formula	symmetry	case	functional	remark	result	experiment
Ce1 O6 Sr2 Ta1	P2_1/c	-	r2SCAN+U	-	electron effective mass m* 1.00 m_e	-
cubic ZrO2 (110) grown on KI (110), fit 4	-	-	r2SCAN+rVV10 with HSE06 band edges	-	valence band offset of ZrO2 with respect to KI -0.656 eV; conduction band offset of ZrO2 with respect to KI -0.372 eV	-
F4 La2 O2 Sr1	I4/mmm	-	SevenNet-0+D3(BJ) (machine-learned potential)	-	average volume per atom 14.9 Å³ per atom	-
Ga1 Ir1 Mn1 Ru1	F-43m	-	r2SCAN meta-GGA	-	volume dependence of the magnetic moment, ∂ln m/∂ln V 0.76; bulk modulus B 232 GPa	-
C32H22CuF2N6S4	C2/m	-	r2SCAN+rVV10	-	magnitude of the S quadrupole coupling constant 31.6 MHz; max. NQR freq. (S) 15.9 MHz; fluorine electric field gradient (Vzz) 27.3 ×10²¹ V/m²; EFG asymmetry parameter η at the F site 0.18	-
Na14Cd2O9	P-3	interstitial H, in the growth that favours it most	r2SCAN with HSE06 band edges	-	formation energy E_f of the defect with charge +1 for a Fermi level at the top of the valence band -1.53 eV; formation energy E_f of the defect with charge 0 for a Fermi level at the top of the valence band 1.27 eV; formation energy E_f of the defect with charge -1 for a Fermi level at the top of the valence band 4.60 eV	-
As1 O5 Pu1 Rb1	C2/c	-	r2SCAN+U	-	magnetic moment at the Pu site 3.47 Bohr magnetons	-
Nd1 O6 Ta1 Ti1	C2	-	r2SCANh	-	low-frequency dielectric constant 22.5	Nd1 O6 Ta1 Ti1 (alloy, Pnma): static permittivity = 43.1 (95% dense, microwave post resonator)
S1 Sc4 Te5	C2/m	-	r2SCAN+rVV10	-	3d-projected electron count per Sc site in the occupied bands 1.7; normalized first moment of the occupied Sc 3d projected density of states about EF -2.64 eV; 5s-projected electron count per Te site in the occupied bands 1.8; normalized first moment of the occupied Te 5s projected density of states about EF -10.84 eV; 5p-projected electron count per Te site in the occupied bands 4.6; normalized first moment of the occupied Te 5p projected density of states about EF -2.37 eV	-
Pm-3m SrTiO3(100) on Pnnm RuP2(101)	-	-	r2SCAN+rVV10 with HSE06 band edges	-	valence band offset of SrTiO3 with respect to RuP2 -2.36 eV; conduction band offset of SrTiO3 with respect to RuP2 -0.0726 eV	-
P3 Si1 Sn1	Pnma	-	HSE06 hybrid DFT	-	calculated band gap in the presence of spin-orbit coupling 0.00 eV	-
Sc4CoGa	C2/c	-	r2SCAN meta-GGA	-	ΔHf -0.32 eV/atom	-
Al5 As1 N2 P2	R3m	-2% axial strain in the [1-100] direction	HSE06 hybrid DFT	-	average volume per atom 16.4 Å³ per atom	-
Ir1 Ni2 Y2	C2/c	193Ir Mössbauer resonance	r2SCAN meta-GGA	-	isomer shift at Ir nuclei with respect to a metallic Ir absorber 1.51 mm/s	-
As2 Bi1 Ga4 P1	I-4	biaxially strained by -0.8% in the (110) plane	DFT (PBEsol)	-	E_strain 1.250 meV/atom; average in-plane stress (tensile positive) -1.073 GPa	-
B1 Co1 Re1	Pnma	-	r2SCAN meta-GGA	-	interband ε2 at 3 eV 21; interband ε2 at 5 eV 12	-
F2 O1 Pd2	I4_1/amd	-	r2SCAN + spin-orbit coupling	The undoped crystal's own electrons and holes change the coefficient by 10 μV/K or more up to 10¹⁹ per cm³ at 900 K, and the second set's often at heavier doping and lower temperature too. Those values, of which some even have their sign reversed, hang on the gap, and on giving electrons and holes the same relaxation time. r2SCAN usually makes a gap too narrow. HSE06 gives these bands a gap of 2.87 eV; The holes are so heavy that they may hop rather than move in bands, which the calculation assumes	undoped a-axis Seebeck coefficient at 600 K -382 uV/K; undoped a-axis Seebeck coefficient at 900 K -366 uV/K; Seebeck tensor component Scc at 600 K without doping -688 uV/K; Seebeck tensor component Scc at 900 K without doping -503 uV/K	-
Rh2 Si1 Sn1	P2_1/c	-	r2SCAN meta-GGA	-	interband ε2 at 3 eV 15; interband ε2 at 5 eV 11	-
Eu1 Ge1 O6 Te1	P312	-	HSE06 hybrid DFT	-	calculated direct band gap 0.43 eV	-
B1 Bi1 C1 K2 O6	R-3m	-	r2SCAN+rVV10	or more	hole effective mass in the heaviest direction 50 m_e	-
barium metaborate	R3c	-	r2SCAN meta-GGA	-	electron effective mass m* 0.52 m_e	-
Ba8 O17 Sb4(11-1)	Cm	-	r2SCAN meta-GGA	-	surface energy 0.56 J m-2	-
CaPb2Br5Cl	Cm	-	r2SCAN meta-GGA	-	cell length a 17.29 angstrom; unit cell dimension b 4.412 angstrom; c-axis length 7.924 angstrom; ρ 4.887 g/cm³; mean distance to the closest neighbouring atom 2.903 angstrom; β (conventional cell) 90.22 deg	-
C16H8Cl2Cu2N4O2	P-1	p-type carriers	r2SCAN + spin-orbit coupling	The undoped crystal's own electrons and holes change the coefficient by 10 μV/K or more up to 10¹⁹ per cm³ at 300 K, up to 10²⁰ at 600 K and up to 10²¹ at 900 K, and the second set's often at heavier doping and lower temperature too. Those values hang on the gap, and on giving electrons and holes the same relaxation time. r2SCAN usually makes a gap too narrow. HSE06 gives these bands a gap of 0.80 eV; The holes are so heavy that they may hop rather than move in bands, which the calculation assumes	Seebeck coefficient at 300 K and a carrier concentration of 1e+19 cm⁻³ 350 uV/K; Seebeck coefficient at 300 K and a carrier concentration of 1e+20 cm⁻³ 340 uV/K; Seebeck coefficient at 300 K and a carrier concentration of 1e+21 cm⁻³ 139 uV/K	-